compound	space group	system	functional	remark	result
cubic calcium indate	Fd-3m, cubic	-	a hybrid's calculation of manganese's light (HSE06 ΔSCF on r²SCAN+U's structure, scaled to measurement)	-	Mn²⁺ emission energy 2.486 eV
trigonal PtSrTeO6	P312, trigonal	ε_biax = -4.5% in the (0001) plane	r²SCAN+D3(BJ)	-	lowest ω_opt(Γ) (< 0 if imaginary) 127.7 cm^-1; average ε_∞ 3.899; polarization-averaged long-wavelength refractive index 1.974; birefringence Δn (n_e − n_o) -0.300
orthorhombic Zr2ScMgN4	Imma, orthorhombic	-	r²SCAN	-	wavelength at the reflectance minimum 650 nm; reflectance at the dip minimum 2 %
ZrPdCu	I4mm	-	r²SCAN	-	nearest-neighbour Pd–Cu distance 2.78 Å; nearest-neighbour Zr–Cu distance 2.78 Å
orthorhombic potassium tritelluride	Pnma, orthorhombic	temperature: 600, bands: hse06, carriers: electrons, doping: 19	perturbation theory (r²SCAN)	-	high-frequency dielectric constant used as input to AMSET 8.6
BeGeSb2	I-42d	(110) surface, 10.3 Å film	HSE	doubtful: it includes the strain energy of another functional's geometry	E_surf 0.8 J/m²
orthorhombic Zn4Cd4Se7Te	Pmm2, orthorhombic	shear strain of +3% between the [001] and [100] directions	GW (G0W0 from HSE06)	-	theoretical direct band gap 1.759 eV
trigonal Cr3TeI6Cl	P3m1, trigonal	-	r²SCAN+U+rVV10	-	atomic volume 31 Å^3/atom